When trigonal H2 Pd2 Pt1 [P-3m1] is calculated with r2SCAN, the net magnetic moment μ is 0.0 Bohr magnetons per atom.
We ran PET-OMAD, anharmonic (SCPH) (on a structure that the potential relaxed and DFT didn't) on trigonal Cs1 Na2 O4 Rb1 [P-3m1] (temperature: 300) and found that its lowest static phonon frequency in the supercell at 300 K (SCPH, machine-learned potential) is 30 cm-1, its SCPH static frequency of the lowest cell-doubling phonon at 300 K with an MLIP is 30 cm-1, its static-limit frequency of the softest q = 0 optical phonon (if polar) at 300 K from SCPH with a machine-learned force field is 49 cm-1, its vibrational free energy at 300 K from SCPH with a machine-learned potential is -9.6 meV per atom and its temperature above which the structure is dynamically stable by SCPH with a machine-learning interatomic potential is 0.0 K.
When Rb3Cu4Se8 [P4/m] is calculated with r2SCAN, the volume is 30 A^3/atom.
When α-zirconium [P63/mmc] is calculated with r2SCAN, the phonon-induced electrical resistivity parallel to the basal plane at 300 K is 44.47 uOhm cm, the c-axis resistivity due to electron-phonon scattering at 300 K is 37.92 uOhm cm, the total EPC strength λ is 0.529 and the electron MFP at 300 K is 3.930 nm. In experiments on it, the resistivity is 40 μΩ cm (hcp, 293 K) and the electron–phonon coupling constant is 0.41 (hcp).
We ran VASP (PBEsol with hybrid band edges) on Li-doped CuI (10^18.5 cm⁻³) grown at 250 °C with an anion share of 0.6 and found that its log₁₀(p/cm⁻³) is 18.59, its acceptor level above the valence band maximum is 0.150 eV, its log10 of the solid solubility limit in atoms/cm³ is 21.27 and its chemical potential excess over saturation is -0.288 eV.
When orthorhombic Mn3 Si2 V2 [Immm] is calculated with r2SCAN, the heat of formation is -0.2 eV atom⁻¹.
We ran r2SCAN on CsCl-type YZn (+1% biaxial strain in the (001) plane) and found that its volume is 23 A^3/atom. Measurements on unstrained YZn (Pm-3m) find a volume of 22.90 Å³/atom (diffraction).
When hexagonal B1 Ca1 Pt1 [P-6m2] is calculated with r2SCAN, the volume is 17 A^3/atom.